{"compound": "Tm3Al5O12", "space_group": "Ia-3d", "method": "r2SCAN meta-GGA", "remark": "4f moments left out", "total magnetic moment per atom [Bohr magnetons per atom]": 0.00}
{"compound": "CrAg5", "space_group": "Cmmm, orthorhombic", "system": "moments aligned ↑↑↓", "method": "MS-B86bl", "total magnetic moment per atom [Bohr magnetons per atom]": 0.26}
{"compound": "MnNiAl2", "space_group": "P4/mmm, tetragonal", "method": "r2SCAN meta-GGA", "total magnetic moment per atom [Bohr magnetons per atom]": 0.72, "experiment": "Ni0.5Mn0.5Al (alloy, Pm-3m): saturation moment per atom = 0.385 μB (4 K, vibrating sample magnetometry)"}
{"compound": "SrCuF4", "space_group": "I4_1/a, tetragonal", "method": "r²SCAN+U", "total magnetic moment per atom [Bohr magnetons per atom]": 0.00}
{"compound": "Ba3ZnU2O9", "space_group": "P-3m1", "method": "r²SCAN+U", "total magnetic moment per atom [Bohr magnetons per atom]": 0.00}
{"compound": "Ca2Pd3O8", "space_group": "C2/m, monoclinic", "method": "r²SCAN+U", "total magnetic moment per atom [Bohr magnetons per atom]": 0.00}
{"compound": "FeZnZr2O6", "space_group": "R3, rhombohedral", "method": "DFT (PBEsol)", "total magnetic moment per atom [Bohr magnetons per atom]": 0.40}
{"compound": "HfCo5P2", "space_group": "Immm", "method": "r2SCAN meta-GGA", "total magnetic moment per atom [Bohr magnetons per atom]": 0.00}
{"compound": "TmSb", "space_group": "Fm-3m, cubic", "method": "r2SCAN meta-GGA", "remark": "4f moments left out", "total magnetic moment per atom [Bohr magnetons per atom]": 0.00}
{"compound": "Mg3Al4Mo(HPO4)4(PO4)4·8H2O", "space_group": "P1", "method": "r2SCAN meta-GGA", "remark": "the magnetic order is undecided", "total magnetic moment per atom [Bohr magnetons per atom]": 0.03}
{"compound": "Ca(BF4)2", "space_group": "I-4m2", "method": "r2SCAN meta-GGA", "total magnetic moment per atom [Bohr magnetons per atom]": 0.00}
{"compound": "Ca6Pd5RhF24", "space_group": "P-1, triclinic", "method": "HSE06 hybrid DFT", "total magnetic moment per atom [Bohr magnetons per atom]": 0.00}
{"compound": "Fe6Co2PdPtNi6", "space_group": "Fmm2", "method": "DFT (PBEsol)", "total magnetic moment per atom [Bohr magnetons per atom]": 1.49}
{"compound": "MoCl4", "space_group": "Cmmm, orthorhombic", "method": "BEEF-vdW", "total magnetic moment per atom [Bohr magnetons per atom]": 0.00}
{"compound": "K3Zn2HF6", "space_group": "I4/mmm, tetragonal", "method": "r2SCAN meta-GGA", "total magnetic moment per atom [Bohr magnetons per atom]": 0.00}
{"compound": "GdNi", "space_group": "Cmcm, orthorhombic", "method": "r2SCAN meta-GGA", "total magnetic moment per atom [Bohr magnetons per atom]": 3.72, "experiment": "saturation moment per atom = 3.7 μB (bulk magnetization)"}